First-principles data

Sc4PdPt2Ga (space group R-3m, No. 166)
functional: PBEsol+DMFT
γ: 11.656 mJ/(mol K²)

K2Na(CO3)(HCO3)·2H2O (space group Pnma, No. 62)
functional: r²SCAN+rVV10
50 K vibrational entropy: 32 J/(mol K)
100 K vibrational entropy: 106 J/(mol K)
200 K vibrational entropy: 230 J/(mol K)
298 K vibrational entropy: 324 J/(mol K)
600 K vibrational entropy: 531 J/(mol K)
1000 K vibrational entropy: 715 J/(mol K)

MgZn2-type YbMg2
functional: DFT-r2SCAN
E_above_hull: 0.0 meV atom⁻¹
cohesive energy (E_coh): 1.94 eV per atom
electronic density of states at the Fermi level N(EF): 0.93 per eV per atom
bare Sommerfeld coefficient: 6.57 mJ/(mol K²)
D_calc: 4.57 g/cm^3
formation energy per atom including spin-orbit coupling: -0.126 eV per atom
measured: formation enthalpy = -40.49 kJ/mol (high-temperature drop calorimetry)

AgAuSe4 (space group P2/c, No. 13)
functional: DFT-r2SCAN
constant-volume heat capacity at 50 K: 66.6 J/(mol K)
constant-volume heat capacity at 100 K: 111.0 J/(mol K)
constant-volume heat capacity at 200 K: 137.4 J/(mol K)
constant-volume heat capacity at 298 K: 144.0 J/(mol K)
constant-volume heat capacity at 600 K: 148.2 J/(mol K)
constant-volume heat capacity at 1000 K: 149.4 J/(mol K)